Calculated properties

Li₄BaSb₂ (space group R-3m, #166) by PET-MAD-S 1.6 (machine-learned potential) → shear modulus (VRH average) 22.87 GPa, polycrystalline Young's modulus (Hill) 54.28 GPa, C11 68.64 GPa, C12 11.14 GPa, C13 9.31 GPa, C33 63.52 GPa
MgO (magnesium oxide) by BLYP → V/N 9.8 A^3/atom; vs measured: volume = 9.35 Å³/atom (300 K, diffraction)
Zr₈Ni₂₁ (space group P-1, #2) by r2SCAN meta-GGA → partial DOS of Zr 4d states at E_F per eV and Zr atom 0.67, partial DOS of Ni 3d states at E_F per eV and Ni atom 0.52
MnV2Te4 (space group C2/m) by r2SCAN meta-GGA → magnitude of the V quadrupole coupling constant 2.73 MHz, highest V NQR frequency 0.585 MHz